Calculated properties

crystal; symmetry; method; energy of Mn²⁺'s emission [eV]
Sr4CaO5; I4/m; a hybrid's calculation of manganese's light (HSE06 ΔSCF on r2SCAN+U's structure, scaled to measurement); 1.927
RbCd2Cl5; Cmcm; a hybrid's calculation of manganese's light (HSE06 ΔSCF on r2SCAN+U's structure, scaled to measurement); 2.044
magnesium mercury cadmium sulfide (Mg2HgCdS4); I-42m, no. 121; a hybrid's calculation of manganese's light (HSE06 ΔSCF on r2SCAN+U's structure, scaled to measurement); 2.127
Ba3MgSb2O9; P63/mmc; a hybrid's calculation of manganese's light (HSE06 ΔSCF on r2SCAN+U's structure, scaled to measurement); 2.144